DFT results

## BaBiBS₄ in C2/m
r2SCAN results
remark: has imaginary modes
electronic permittivity: 5.82
refractive index: 2.41
birefringence: 0.602
reflectance below the gap: 0.171
electronic polarisability: 26.3 Å³ per formula unit
highest polar longitudinal frequency: 916 cm-1

## GdCl3 in P63/m
r2SCAN results
magnetic moment: 1.75 μB per atom
measured: saturation moment per atom = 1.75 μB

## Tl₂Pb₂O₃ in C2/c
r2SCAN results
electron density of states mass: 0.54 m_e
effective density of conduction states at 300 K: 9.8e+18 per cm³
distance to the next conduction band: 0.45 eV
hole mass: 1.6 m_e
hole density of states mass: 1.6 m_e
effective density of valence states at 300 K: 5.3e+19 per cm³

## AlB2-type manganese diboride
MS2 results
volume: 7.7 Å³ per atom
measured: volume = 7.93 Å³/atom (diffraction)

## Ir₃Te₂Se₄ in C2/m
r2SCAN results
bulk modulus: 110 GPa

## TaCu₂ in I4/mmm
r2SCAN results
density of states within about 0.2 eV of the Fermi level: 0.770 states/eV per atom
mean Fermi velocity: 5.498 10⁵ m/s

## TiSn in I4/mmm
r2SCAN results
volume: 21.6 Å³ per atom

## Fm-3m Cu(110) on Cc Cu2GeS3(010)
r2SCAN+rVV10 results
remark: this method failed a lab check: work of separation
work of separation: 1.93 J/m²